Simulation summary

At the BEEF-vdW level, CrV₂Te₄ (Cm) (remark: doubtful: it includes the strain energy of another functional's geometry) shows a formation energy of -0.2 eV per atom.
According to r2SCAN+rVV10, the Mössbauer hyperfine parameters of 121Sb in FeSb₂O₃Br₂ (P1̄) has a ⟨δ⟩ relative to InSb of -4.77 mm/s.
At the GGA-PBEsol level, the (001) surface of LiTlHgTe2 (C2/m) (9.1 Å film) shows a conduction band minimum below the vacuum level of 3.6 eV.
At the HISS level, Ti₅MoAl₂C₄ (P3̄m1) shows a calculated VBM–CBM gap of 0.0 eV.
According to BEEF-vdW, Li₂Ba₂ZrSe₃S₂ (C2/m) (remark: doubtful: the cell and its end members may not have kept one structure) has a ΔE_mix vs. C2/m Li₂Ba₂ZrS₅ and C2/m Li₂Ba₂ZrSe₅ of 17.44 meV atom⁻¹.
According to GW (G₀W₀@r2SCAN), MgZn4SSe4 (R3m) (+1.5% biaxial strain in the (10-10) plane) has a calculated VBM–CBM gap of 2.7 eV.
According to r²SCAN, LaRh₂Al₂ (I4/mmm) has a La 5d PDOS at E_F (states/eV/La atom) of 0.51, a La 4f PDOS at E_F (states/eV/La atom) of 0.088, a Rh 4d PDOS at E_F (states/eV/Rh atom) of 0.39 and an Al 3p PDOS at E_F (states/eV/Al atom) of 0.38.
According to r²SCAN, Ba₄MnGa₂S₆F₄ (Cmce) (at T = 300 K) has an upper cut-off frequency enclosing 50% of the integrated spectral thermal conductivity κ(ω) for 100 nm grains of 42 cm^-1 and an upper cut-off frequency enclosing 90% of the integrated spectral thermal conductivity κ(ω) for 100 nm grains of 134 cm^-1.
When WN (P-6m2) is measured, the volume is 10.23 Å³/atom (diffraction). At the GGA-PBEsol level, WN (Pm-3m) shows a V/N of 11 Å³/atom.
According to PET-OMat-S (machine-learned potential), CoPt₂Si₃ (P2₁/m) has a G_VRH of 66.54 GPa, a polycrystalline Young's modulus (Hill) of 178.6 GPa, a frequency of the highest optical mode at Γ in the computed cell of 418.1 cm^-1, a Voigt-Reuss-Hill Poisson ratio ν_VRH of 0.342, an isotropic aggregate V_P of 5.064 km/s and a v_t (polycrystal) of 2.481 km/s.
According to HSE, Sr₂LuOsO₆ (P2₁/c) has a density ρ of 7.87 g/cm³.
According to r²SCAN, Y2GeO4(CO3) (P-1) has a C11 of 234 GPa, a C12 of 63.8 GPa, a C13 of 90.6 GPa, a C22 of 232 GPa, a C23 of 90.3 GPa and a C33 of 225 GPa.
At the r²SCAN level, TiAuGa₂ (P4/mmm) shows an absorptive part ε_2 of the interband dielectric function averaged from 800 to 2500 nm of 24.
According to the Bethe-Salpeter equation for an X-ray absorption spectrum (on r2SCAN's bands), TaOCl2 (C2/m) has a σ_abs at the first O K-edge XAS peak (BSE) of 2.70 Mb.
At the r²SCAN level, CoRhP (Pnma) shows a resistivity–mean free path product along the worst axis of 21.4 ×10⁻¹⁶ Ω m² and a degree of transport spin polarisation of 33 %.
At the HSE level, MgZn₃Hg₂TeSSe₄ (Cm) (superlattice with 2/2 periodicity) shows a mean S–neighbor distance (4 nearest neighbors) of 2.488 Å and a mean Te–neighbor distance (4 nearest neighbors) of 2.700 Å.
At the r²SCAN level, Sc2Mn4Zn3C3 (C2/c) shows a maximum sphere-projected spin moment of 2.04 μ_B and an energy of the most stable non-altermagnetic spin configuration with respect to the most stable altermagnetic one of -37 meV per magnetic atom.
At the r2SCAN+rVV10 level, YThGeAs (R3m) shows a density ρ of 7.40 g/cm³, a decomposition energy ΔE_d (compound minus competing phases) of 32 meV atom⁻¹, an E_coh of 5.79 eV per atom and a total density of states (TDOS) at E_F of 0.15 per eV per atom.
At the r2SCAN+DMFT at 600 K with a fixed double counting level, Fe4Al3 (I4/mmm) shows a share of the density of states projected onto magnetic ions at the poorer gap edge in dynamical mean-field theory (0 if there is no gap or a wide band sets it) of 0.00 %.
At the r²SCAN level, PdCu₂Ga₃ (Pmc2₁) shows an average Bader volume of Pd of 17.4 Å3, an average Bader volume of Cu of 13.0 Å3 and an average Bader volume of Ga of 13.9 Å3.
According to r²SCAN, YCo₁₂B₆ (R3̄m) has an electric field gradient (EFG) V_zz at yttrium nuclei of -2.28 ×10²¹ V/m², an EFG asymmetry parameter η at the Y site of 0.00, an electric field gradient (EFG) V_zz at boron nuclei of 0.73 ×10²¹ V/m², an EFG asymmetry parameter η at the B site of 0.66, an unsigned quadrupole coupling constant (QCC) of B of 0.715 MHz and a position of the highest-frequency peak in the boron NQR spectrum of 0.382 MHz.
At the r²SCAN level, Nb₂Cu₃Zn (P6₃/mmc) shows a ħω_p (intraband, unscreened) of 3.39 eV, a lowest of the three principal unscreened plasma energies of 3.13 eV, a first (lowest) plasmon energy of 16.54 eV, a Q_LSP (−ε′/ε″) at 633 nm of 0.16, a solar-weighted absorptance of an optically thick sample of 38 % and a daylight transmittance of a 10 nm film of 17 %.
According to a learned potential, amorphous (SiO₂)₀.₆₉₃(Al₂O₃)₀.₃₀₇ has a density ρ of 2.468 g/cm³, a total atom concentration of 73.64 atoms/nm³ and a ⟨CN_cation⟩ of 4.135.
At the r²SCAN level, Na₂CrH₅ (Pnma) shows an avg. spin mag. moment per Cr (own + induced) of 2.98 μ_B.
At the GGA-PBEsol level, Ga₄Al₂P₃As₃ (Pm) shows a V/N of 21 Å³/atom.
At the r²SCAN level, Sc₂Rh₃Ir₃B₄ (P2/m) shows a log-log slope of magnetic moment versus volume of 0.49 and an inverse volume compressibility of 251 GPa.
According to HSE, La₂Ir₄GaGe₃ (P4̄m2) (in the La₂Ir₄GaSi₃ lattice) has a calculated VBM–CBM gap of 0.0 eV.
At the r²SCAN level, TiTaAu (P4/nmm) shows a resistivity–mean free path product along the worst axis of 18.1 ×10⁻¹⁶ Ω m².
According to r2SCAN+rVV10, P63/mmc WSe2(0001) on Fd-3m ZnGa2O4(111) has an ideal work of separation (W_sep) of 0.762 J/m^2, a shortest interfacial contact distance of 2.35 Å and an interface dipole of -0.906 eV.
At the r2SCAN+U level, RbNiTc₂O₈ (C2/m) shows an unsigned quadrupole coupling constant (QCC) of Ni of 4.93 MHz, a position of the highest-frequency peak in the nickel NQR spectrum of 2.53 MHz, an electric field gradient (EFG) V_zz at technetium nuclei of 7.66 ×10²¹ V/m², an EFG asymmetry parameter η at the Tc site of 0.55, an unsigned quadrupole coupling constant (QCC) of Tc of 23.9 MHz and a position of the highest-frequency peak in the technetium NQR spectrum of 3.88 MHz.
According to HSE06+SOC, mobile electrons in La₂Ag₂O₂SeS (P4mm) has an absolute Seebeck coefficient S(T = 300 K) at doping level N = 1e+18 cm⁻³ of -352 μV/K, an absolute Seebeck coefficient S(T = 300 K) at doping level N = 1e+19 cm⁻³ of -167 μV/K and an absolute Seebeck coefficient S(T = 300 K) at doping level N = 1e+20 cm⁻³ of -49 μV/K.
At the r²SCAN level, Li₂GeF₆ (P321) shows a rate of change of the band gap with pressure of 56.5 meV/GPa, a calculated change in band gap per unit volumetric strain of -2.78 eV, a calculated change in the smallest direct energy gap per unit volumetric strain of -2.84 eV and an inverse volume compressibility of 49.2 GPa.